* ordered Hf0.5Ti0.5O2 [Cmmm]: HSE06 formation energy -3.36 eV/atom; vs expt.: HfTiO4 (orthorhombic alpha-PbO2 type, disordered, Pbcn): formation enthalpy = -2034 kJ/mol (powder, 298 K, oxide-melt solution calorimetry with tabulated oxide enthalpies)
* Ba3AlSb2O9 [P-3m1]: r2SCAN absorption cross section per unit volume of a small sphere in water from 400 to 700 nm 4.9 μm²/μm³, absorption cross section per unit volume of a small sphere in water from 700 to 1350 nm 18 μm²/μm³
* RhSi [Pnma]: r2SCAN thermal expansion coefficient along the a axis at 300 K 5.9 ×10⁻⁶ K⁻¹
* La4As3O4 [Amm2]: r2SCAN 4p orbital population per As atom (occupied states) 3.6, arsenic 4p band centre (filled states only, Fermi level at zero) -2.05 eV, 2p orbital population per O atom (occupied states) 4.7, oxygen 2p band centre (filled states only, Fermi level at zero) -3.53 eV